Laboratory data

[experimental] Cr5Si3B (D8_8, P63/mcm, 18 atoms per cell, approximate composition): volume of the unit cell = 204.2 Å³, or 11.34 Å³ per atom
[experimental] Y3Co4Ge13 (Y3Co4Ge13 type, Pm-3n, Z = 2): volume of the unit cell = 674.3 Å³, or 16.86 Å³ per atom
[experimental] Rb2GaSb2 (Pnma, Z = 8, diffraction): volume of the unit cell = 1544 Å³, or 38.61 Å³ per atom
[experimental] Nb3Si (Ti3P type, P42/n, Z = 8, X-ray diffraction): volume of the unit cell = 542.4 Å³, or 16.95 Å³ per atom
[experimental] PrTi2Al20 (Fd-3m, Z = 8, 298 K, diffraction): volume of the unit cell = 3193 Å³, or 17.35 Å³ per atom
[experimental] GdAsO4 (zircon, I41/amd, 24 atoms per cell): volume of the unit cell = 323.4 Å³, or 13.48 Å³ per atom
[experimental] NaTbO2 (α-LiFeO2 type, I41/amd, Z = 4): volume of the unit cell = 222.5 Å³, or 13.91 Å³ per atom
[experimental] SrH12C4O10 (P-1, 54 atoms per cell, 298 K, diffraction): volume of the unit cell = 510.2 Å³, or 9.45 Å³ per atom
[experimental] Mn7SiO12 (I41/acd, 160 atoms per cell, diffraction): volume of the unit cell = 1661 Å³, or 10.38 Å³ per atom
[experimental] K3Na8Fe(SO4)6(NO3)2(H2O)6 (ungemachite, R-3, hexagonal axes, Z = 3): volume of the unit cell = 2570 Å³, or 12.60 Å³ per atom
[experimental] K3P (Na3As type, P63/mmc, 8 atoms per cell): volume of the unit cell = 281.8 Å³, or 35.22 Å³ per atom
[experimental] Al13(CrSi)4 (F-43m, Z = 4): volume of the unit cell = 1295 Å³, or 15.42 Å³ per atom
[experimental] In2O3 (I213, Z = 16, diffraction): volume of the unit cell = 1036 Å³, or 12.96 Å³ per atom
[experimental] CdF2 (CaF2 type, Fm-3m, Z = 4): volume of the unit cell = 158.3 Å³, or 13.20 Å³ per atom
[experimental] Mn3Al2(SiO4)3 (garnet, Ia-3d, 160 atoms per cell, synthetic, anhydrous): volume of the unit cell = 1567 Å³, or 9.79 Å³ per atom
[experimental] EuGe3 (P63/mmc, Z = 2, 293 K, synchrotron powder XRD): volume of the unit cell = 176.2 Å³, or 22.03 Å³ per atom
[experimental] KSbO3 (Pn-3, 60 atoms per cell, diffraction): volume of the unit cell = 884.7 Å³, or 14.75 Å³ per atom
[experimental] MnH4C5N2O5 (P21, Z = 2, 293 K, diffraction): volume of the unit cell = 361 Å³, or 10.62 Å³ per atom
[experimental] MgAg (Pm-3m, 2 atoms per cell, diffraction): volume of the unit cell = 36.31 Å³, or 18.16 Å³ per atom
[experimental] YOF (rhombohedral, R-3m, 18 atoms per cell, hexagonal axes, stoichiometric): volume of the unit cell = 235.9 Å³, or 13.10 Å³ per atom
[experimental] CoFe2O4 (H1_1 (spinel type), Fd-3m, Z = 8, diffraction): volume of the unit cell = 592.7 Å³, or 10.58 Å³ per atom
[experimental] Er (hcp, P63/mmc, 2 atoms per cell, 298 K): volume of the unit cell = 61.01 Å³, or 30.51 Å³ per atom
[experimental] AgC4O2N3H4 (C2/c, 56 atoms per cell, 220 K, diffraction): volume of the unit cell = 613.1 Å³, or 10.95 Å³ per atom
[experimental] DyFe3(BO3)4 (R32, hexagonal axes, Z = 3, 293 K, diffraction structure refinement in R32): volume of the unit cell = 596.1 Å³, or 9.94 Å³ per atom
[experimental] Nb3Sn (A15, Pm-3n, Z = 2, 1.7 um layers in multifilamentary Cu-Sn composite wire): volume of the unit cell = 147.2 Å³, or 18.40 Å³ per atom
[experimental] MnFe2O4 (spinel, Fd-3m, Z = 8): volume of the unit cell = 615.7 Å³, or 11.00 Å³ per atom
[experimental] RbV2PO11 (P212121, Z = 4, 293 K, diffraction): volume of the unit cell = 917.9 Å³, or 15.30 Å³ per atom
[experimental] BaOsO3 (Pm-3m, 5 atoms per cell, polycrystal): volume of the unit cell = 65.24 Å³, or 13.05 Å³ per atom
[experimental] CuCl (zincblende, F-43m, Z = 4, 298 K): volume of the unit cell = 158.1 Å³, or 19.76 Å³ per atom
[experimental] Li2In2GeS6 (Cc, Z = 4, 296 K, diffraction): volume of the unit cell = 980.7 Å³, or 22.29 Å³ per atom
[experimental] Mg21Zn25 (R-3c, hexagonal axes, 276 atoms per cell, 293 K, diffraction): volume of the unit cell = 5042 Å³, or 18.27 Å³ per atom
[experimental] CaTa4O11 (P6322, Z = 2, X-ray diffraction): volume of the unit cell = 410.8 Å³, or 12.84 Å³ per atom